DFT results

Formula  Symmetry  System  Functional  Volume [Å³/atom]  measured
monoclinic TaPd8Au2  C2/m  -  r²SCAN  15  -
orthorhombic Ca2Ir3Ge4  Cmce  -  r²SCAN  18  -
cubic K3NaNb4O12  Im-3m  -3.6% (111) biaxial strain  PET-OMat-S (machine-learned potential)  13  -
tetragonal ErOs2Si2  I4/mmm  -  r²SCAN  16  volume 16.31 Å³/atom (diffraction)
Rb3LiBr4  R-3c  -  r2SCAN+rVV10  36  -
orthorhombic La3HgO2  Immm  -  r²SCAN  23  -
BaZrF6  Cmme  +3% biaxial strain in the (001) plane  PET-OMat-S (machine-learned potential)  16  unstrained BaZrF6 (Cmme): volume 15.02 Å³/atom (293 K, diffraction)
triclinic Al2RhO5  P-1  -  r²SCAN  10  -
triclinic Ga3Bi3Te4Se2  P-1  -  N12  29  -
rhombohedral HgZn3Se3Te  R3m  -  Stillinger-Weber (force field)  25  -
trigonal Ga3Al3TeSe2S3  P31m  -  r2SCAN+D3(BJ)  24  -
rhombohedral Na4Au3Al  R3m  -  r²SCAN  20  -